GGA-PBEsol predicts that Cd4S2SeTe (space group Pmm2) has a volume of 28 Å^3/atom.
HSE gives L12 Rh3Ta (space group Pm-3m) (uniaxial strain ∥ [001]: +1.2%) a volume of 14 Å^3/atom. Measurements on unstrained Rh3Ta (Pm-3m) find a volume of 14.38 Å³/atom (diffraction).
GGA-PBEsol predicts that InTa3 (space group Cmmm) has a volume of 18 Å^3/atom.
r²SCAN predicts that SrY3(BO3)4 (space group R32) has a volume of 13 Å^3/atom.
r²SCAN predicts that La3Ir4Ge4 (space group Immm) has a volume of 21 Å^3/atom.
r²SCAN gives NbNi3Si2 (space group C2/m) a volume of 12 Å^3/atom.
HSE predicts that Zn4CdS3Se2 (space group I4mm) has a volume of 20 Å^3/atom.
r²SCAN predicts that CoGe4Ir (space group P4/mmm) has a volume of 16 Å^3/atom.
GGA-PBEsol gives Ta3Ti2V3 (space group Immm) (10 GPa) a volume of 15 Å^3/atom.
r²SCAN predicts that AlPt8 (space group I4/mmm) has a volume of 15 Å^3/atom.
r²SCAN gives Ba3O12Pu4 (space group Im-3) a volume of 17 Å^3/atom.
HSE gives WMo5N3 (space group P3m1) a volume of 12 Å^3/atom.
r²SCAN predicts that Cr5Rh6Ga (space group Immm) has a volume of 14 Å^3/atom.
r2SCAN+rVV10 gives Cu2HfTe3 (space group P2_1/m) a volume of 26 Å^3/atom. Experimentally, Cu2HfTe3 (C2/m) has a volume of 24.42 Å³/atom (diffraction).
r²SCAN predicts that CsTi24O6N21 (space group P-31m) has a volume of 11 Å^3/atom.
r²SCAN predicts that AlLaMoO6 (space group P312) has a volume of 13 Å^3/atom.
r2SCAN+rVV10 predicts that CuIn2AsTe2 (space group Cc) has a volume of 29 Å^3/atom.
LDA predicts that Cd2Se2Te3Zn3 (space group R3m) has a volume of 27 Å^3/atom.
r²SCAN gives AgNbO4Pd (space group Ama2) (non-spin-polarized) a volume of 13 Å^3/atom.
LDA predicts that rock-salt OSr has a volume of 16 Å^3/atom. Experimentally, it has a volume of 17.18 Å³/atom (diffraction).
HSE predicts that AlIrMgZr (space group F-43m) has a volume of 16 Å^3/atom.
r²SCAN predicts that F6MgRb2Zn (space group P4/mmm) has a volume of 14 Å^3/atom.
HSE predicts that HfP2ScTi2 (space group P4mm) has a volume of 16 Å^3/atom.
r²SCAN gives Ag2Se3Te (space group Immm) a volume of 23 Å^3/atom.